At the HSE06 level, RbLi3Al4H4 in Pm (lattice parameters set to RbLi3Ga4H4 values) shows a theoretical smallest direct gap of 0.828 eV. According to HSE06, TlRbLa2O4 in P-6m2 has a theoretical smallest direct gap of 3.098 eV. At the PBEsol level, the (010) surface of BaBi2O6 in Fddd (6.1 Å film) shows a theoretical smallest direct gap of 1.193 eV. Measurements on bulk BaBi2O6 (P-31m) find a band gap of 2.6 eV (powder, 295 K, diffuse reflectance). At the TM level, In3GaP3As in Pm (-2.25% (001) biaxial strain, out-of-plane dimension fixed) shows a theoretical smallest direct gap of 0.861 eV. At the AM05 level, scheelite-type strontium tungstate (-2.4% biaxial strain parallel to (110)) shows a theoretical smallest direct gap of 4.355 eV. At the r2SCANh level, CaOsO4 in I41/a shows a theoretical smallest direct gap of 1.722 eV and a largest spin moment on one atom of 1.161 μB. At the r2SCAN0 level, AuGeAs in R3m shows a theoretical smallest direct gap of 2.770 eV. At the HSE06 level, HfSiO4 (hafnium silicate) in F-43m shows a theoretical smallest direct gap of 6.286 eV. At the DSH level, C6H6N2O2Te in P-1 (under 1 GPa) shows a theoretical smallest direct gap of 3.987 eV. At the HSE06 level, Ga5N3As2 in C2 shows a theoretical smallest direct gap of 1.493 eV. At the HSE06+D3(BJ) level, V2S5 (vanadium pentasulfide) in P21/m (+0.5% biaxial strain parallel to (001)) shows a theoretical smallest direct gap of 0.537 eV, an energy relative to the unstrained cell of 0.382 meV/atom and a mean in-plane stress, positive in tension of 0.645 GPa. According to HSE06+D3, C8H6Br4 in P-1 (under 6 GPa) has a theoretical smallest direct gap of 3.991 eV.